Simulation summary

According to HSE06, MgNbRuIn (space group F-43m) has a calculated lowest direct bandgap of 1.49 eV and a calculated E_g (with SOC) of 1.03 eV.
At the HSE06 level, InGa3N4 (space group P-43m) shows a calculated lowest direct bandgap of 2.19 eV and a calculated E_g (with SOC) of 2.18 eV. Measurements on In0.25Ga0.75N (alloy, wurtzite, P63mc) find a band gap of 2.71 eV (film, spectroscopic ellipsometry).
According to HSE06, Ca2O8Pd3 (space group #166) has a calculated lowest direct bandgap of 2.82 eV and a calculated E_g (with SOC) of 2.79 eV.
According to HSE06, Cs2F6GaTl (space group #225) has a calculated lowest direct bandgap of 6.63 eV, a calculated E_g (with SOC) of 5.75 eV and a calculated direct band gap with SOC of 6.20 eV.
According to HSE06, C16H20FNO2 (space group P1) has a calculated lowest direct bandgap of 5.35 eV and a calculated E_g (with SOC) of 5.35 eV.
At the HSE06 level, Bi6CaO20P4 (space group #2) shows a calculated lowest direct bandgap of 4.98 eV, a calculated E_g (with SOC) of 4.40 eV and a calculated direct band gap with SOC of 4.46 eV.
According to HSE06, K2EuNb2O7 (space group I4/mmm) has a calculated lowest direct bandgap of 0.30 eV.
According to HSE06, C17H14CoN2O4 (space group #2) has a calculated lowest direct bandgap of 3.22 eV.